DFT results

With PBEsol, we obtain for Ge3O4 in #135 a computed energy gap of 1.91 eV.
With PBEsol+DMFT, we obtain for AlMn2B2 MAB phase ((100) biaxial strain, ε∥ = +2.4%, ε⊥ = 0) a computed energy gap of 0.00 eV. Experimentally, unstrained AlMn2B2 (Cmmm) has a band gap of 0 eV (metallic, no gap).
With r²SCAN, we obtain for Ni2Fe3SnP6O24(01-12) surface in #146 (terminated by a half-occupied layer of Ni, with 2 O beneath and, on the other side, terminated by a half-occupied layer of Ni, with 2 O and 4 O beneath) an average surface energy of 0.60 J m-2 and an azimuthally averaged mean surface stress (tensile > 0) of 0.2 N/m.
With HSE06, we obtain for an O interstitial in orthorhombic perovskite InBiO3 in #33 a (2-/0) defect level above the top of the valence band of 1.54 eV and a (2-/0) defect level below the bottom of the conduction band of 2.63 eV.
Calculations on CrAg2O4 in #227 with r²SCAN yield a F_vib(50 K) of 57 meV per atom, a F_vib(100 K) of 53 meV per atom, a F_vib(200 K) of 36 meV per atom, a F_vib(298 K) of 10 meV per atom, a F_vib(600 K) of -106 meV per atom and a F_vib(1000 K) of -315 meV per atom.
With MACE-MPA-0+D3(BJ) (machine-learned potential), we obtain for Ga2Cu2SeSTe2 in #5 a volume per atom of 23.4 Å³ per atom.
Calculations on TiNF in #59 with r²SCAN+rVV10 yield a formation energy of -2.52 eV atom⁻¹.
With MACE-MPA-0 (machine-learned potential), we obtain for SnCdP2 chalcopyrite ([110], [001] shear strain component = +3%) (remark: without LO-TO splitting) a highest-frequency Γ mode without LO–TO splitting of 315 cm-1.
With r²SCAN with HSE06 band edges, we obtain for a Sc interstitial in half-Heusler SnAuSc (at the defect's most favorable μ limit) (remark: further charges may be stable) a formation energy with the Fermi level at midgap of 2.47 eV.
Calculations on PdRhNiTi in #47 with r²SCAN yield a bulk modulus B0 of 216 GPa.
Calculations on an O antisite on the I site in Ra2B5O9I in #34 (on the 2a site, fractional coordinates 0, 0, 0.64) with r²SCAN with HSE06 band edges yield a ZPL (e⁻ capture at q = 0) of 3.95 eV, a lattice relaxation energy for electron capture by the 0 charge state of 0.95 eV, an average phonon energy ⟨ħω⟩ for electron trapping at a defect of charge 0 of 39 meV, a classical ΔEb for nonradiative electron capture at charge 0 of 2.36 eV, an Eem (radiative e⁻ capture, initial charge 0) of 2.99 eV and a full width at half maximum of the emission band at 300 K for electron capture at charge 0 of 0.57 eV.
Calculations on Al4Ca3Si6 in #164 with r²SCAN yield a volume per atom of 21.0 Å³ per atom.
Calculations on Nb2Mn2Zn2O9 in #165 with r²SCAN+U yield an E_above_hull of 21 meV per atom and a density of 5.55 g/cm^3.
With r²SCAN, we obtain for SnGaZnSc in #47 an unscreened free-carrier plasma energy ħω_p of 6.47 eV, a smallest eigenvalue of the unscreened plasma frequency tensor of 6.17 eV, a lowest-energy plasmon of 14.18 eV, a −ε′/ε″ (633 nm) of 0.28, a solar absorptance of an opaque sample of 32 % and a light transmittance τv of a 10 nm layer of 14 %.
Calculations on C20H30N4O10 in #2 with HSE06 yield a computed minimum direct band gap of 4.56 eV and a computed E_gap with SO coupling of 4.53 eV.
With r²SCAN, we obtain for a neutral Nb vacancy in Ga2Nb3ZrC2 in #156 (Wyckoff 1b, x = 1/3, y = 2/3, z = 0.5, under niobium-rich conditions) a defect formation energy (no ionic relaxation) of 3.97 eV and a change in total magnetic moment of 0.0 μ_B.
With r²SCAN+U, we obtain for NiBi2TlO6 in #146 a formation energy of -1.08 eV atom⁻¹.
Calculations on WTe2 in #31 with r²SCAN+rVV10 yield a bulk resistivity times mean free path along the axis where the product is largest of 403 ×10⁻¹⁶ Ω m².
Calculations on cubic CdS(110) covered by tetragonal XeIF7(112) with r²SCAN+rVV10 yield a work of separation (WoS) of 0.26 J m-2, a shortest film–substrate distance of 2.53 Å and an interface dipole Δ of -0.19 eV.
With r²SCAN, we obtain for Pt2Sc2La in #139 a Fermi-level DOS including spin-orbit effects of 1.49 per eV per atom and a cohesive energy including spin-orbit coupling of 5.53 eV atom⁻¹.
With HSEsol, we obtain for Rh3W in #194 a volume per atom of 13.5 Å³ per atom. As measured, it has a volume of 14.00 Å³/atom (diffraction).
With HSE06, we obtain for interstitial Pt in amorphous La2Si2O7 (mean over sites) (remark: this method missed its lab check; a learned potential made the glass) a vertical defect level above Ev, charge state +3 to +2 of 2.11 eV, a +3 → +2 charge transition level below the conduction band bottom, atoms fixed in the relaxed structure of charge state +3 of 3.72 eV, a vertical defect level above Ev, charge state +2 to +1 of 5.11 eV and a +2 → +1 charge transition level below the conduction band bottom, atoms fixed in the relaxed structure of charge state +2 of 0.72 eV.
With HSE06, we obtain for Fe2SrAs2 in #139 a conduction-band effective mass along the lightest axis of 0.21 m₀, an electron effective mass along the heaviest direction of 0.29 m₀, a me* (DOS) of 0.27 m₀, a CB effective density of states at 300 K of 3.6e+18 cm⁻³, a mh* of 0.63 m₀ and a hole effective mass along the lightest direction of 0.44 m₀.
With r²SCAN, we obtain for MgAlO5As in #15 an electric field gradient (EFG) Vzz at magnesium nuclei of -3.56 ×10²¹ V/m², a quadrupole asymmetry parameter for magnesium of 0.62, a magnitude of the Mg quadrupole coupling constant of 17.1 MHz, a highest zero-field quadrupole resonance frequency of the Mg nuclei of 4.82 MHz, an electric field gradient (EFG) Vzz at aluminum nuclei of -5.94 ×10²¹ V/m² and a quadrupole asymmetry parameter for aluminum of 0.21.
Calculations on InBiRb2Te4 in #121 with r²SCAN+rVV10 yield a me* (DOS) of 3.4 m₀, a CB effective density of states at 300 K of 1.6e+20 cm⁻³, a gap to the next-higher conduction band of 0.44 eV, a mh* of 0.53 m₀, a m*_DOS,h of 1.1 m₀ and a 300 K effective density of valence-band states NV of 2.7e+19 cm⁻³.
With r²SCAN, we obtain for ScNaSi2O6 pyroxene an average vibrational frequency of the sodium atoms of 183 cm-1, an average vibrational frequency of the scandium atoms of 302 cm-1, an average vibrational frequency of the silicon atoms of 588 cm-1 and an average vibrational frequency of the oxygen atoms of 506 cm-1.
Calculations on cubic InP(111)B covered by rhombohedral MgTiO3(0001), coincidence cell 2 with r²SCAN+rVV10 yield a work of separation (WoS) of 1.34 J m-2, a shortest film–substrate distance of 2.10 Å and an interface dipole Δ of -2.48 eV.
Calculations on SnCd2As4 in #62 with r²SCAN+rVV10 yield a root-mean-square displacement of Cd along one axis at 298 K of 0.135 Å, a root-mean-square displacement of Sn along one axis at 298 K of 0.108 Å and a root-mean-square displacement of As along one axis at 298 K of 0.111 Å.
With r²SCAN, we obtain for Zn13Ga3 in Amm2 an interband imaginary permittivity ε″ at 3 eV of 18 and an interband imaginary permittivity ε″ at 5 eV of 4.0.
With r²SCAN + SOC, we obtain for CrYLaN4 in #11 a carrier concentration n = p in the undoped material at 900 K of 1.4e+16 cm⁻³.
With SCAN+rVV10, we obtain for Au2SiSe3 in #36 an electron band mass of 0.32 m₀.
With r²SCAN, we obtain for Zn6SrSi2 in #123 an average Bader volume per Sr atom of 17.7 Å^3, an average Bader volume per Zn atom of 15.2 Å^3 and an average Bader volume per Si atom of 21.5 Å^3.